With vdW-DF3-opt1, we obtain for Cd3HgSe2Te2 (#156) an average volume per atom of 31 Å³ per atom.
With MEAM (force field), we obtain for Pd (#225) an average volume per atom of 15 Å³ per atom. In the lab, Pd (Fm-3m) shows a volume of 14.75 Å³/atom (diffraction).
Calculations on Li4MnO4 (#2) with r²SCAN+U yield an average volume per atom of 9 Å³ per atom.
Calculations on Ti2Se (#194) with r²SCAN+SOC yield an average volume per atom of 18 Å³ per atom. As measured, Ti2Se (Pnnm) has a volume of 16.46 Å³/atom (diffraction).
With MACE-MPA-0 (machine-learned potential), we obtain for MgCdZn2O4 (#6) (-1% biaxial strain in the (010) plane) an average volume per atom of 13 Å³ per atom.
With r²SCAN+rVV10, we obtain for LaCoIn2Te (#123) an average volume per atom of 25 Å³ per atom.
Calculations on CsRbTi4V6O24 (R-3) with r²SCAN+U yield an average volume per atom of 15 Å³ per atom.
With PBEsol, we obtain for delafossite AgAlO2 (R-3m) an average volume per atom of 11 Å³ per atom. Experimentally, AgAlO2 (P63/mmc) has a volume of 11.09 Å³/atom (diffraction).
With r2SCAN, we obtain for magnetite (Fe3O4) (#227) an average volume per atom of 10 Å³ per atom. Experimentally, it has a volume of 10.53 Å³/atom (8 K, diffraction).
Calculations on AgSn2Se4 (#227) with r²SCAN+rVV10 yield an average volume per atom of 26 Å³ per atom.
With HSE06, we obtain for zinc-blende BeS (+1% biaxial strain in the (110) plane) an average volume per atom of 15 Å³ per atom.
Calculations on CuHg2GaS4 (#121) with HSE06 yield an average volume per atom of 22 Å³ per atom.